DFT results

Q: What does DFT (PBEsol) give for MoP (P-6m2)?
A: The direction-averaged CLTE at 300 K is 5.167 ppm/K, the α⊥c(300 K) is 5.275 ppm/K, the linear thermal expansion coefficient parallel to the c axis at 300 K is 4.953 ppm/K, the average Grüneisen parameter at 300 K is 1.454, the heat capacity Cp at 300 K is 42.72 J/(mol K) and the entropy at 298.15 K is 40.98 J/(mol K).

Q: What does DFT (PBEsol) give for KI (Fm-3m)?
A: The direction-averaged CLTE at 300 K is 40.87 ppm/K, the average Grüneisen parameter at 300 K is 1.575, the heat capacity Cp at 300 K is 52.12 J/(mol K) and the entropy at 298.15 K is 106.80 J/(mol K).
Measurements on it find a linear thermal expansion coefficient of 39.4 10⁻⁶/K (NaCl structure, 300 K, X-ray), a Grüneisen parameter of 1.63 (298.15 K, thermodynamic), a heat capacity of 52.78 J/(mol K) (298 K) and a standard entropy of 106.32 J/(mol K) (298.15 K).

Task: estimate the DFT (PBEsol) result for rock-salt ScAs (Fm-3m).
Answer: direction-averaged CLTE at 300 K 10.38 ppm/K, average Grüneisen parameter at 300 K 1.488, heat capacity Cp at 300 K 47.22 J/(mol K) and entropy at 298.15 K 59.38 J/(mol K)

Task: estimate the DFT-LDA result for rock-salt ScS (Fm-3m).
Answer: direction-averaged CLTE at 300 K 11.20 ppm/K, average Grüneisen parameter at 300 K 1.780, heat capacity Cp at 300 K 45.86 J/(mol K) and entropy at 298.15 K 51.30 J/(mol K)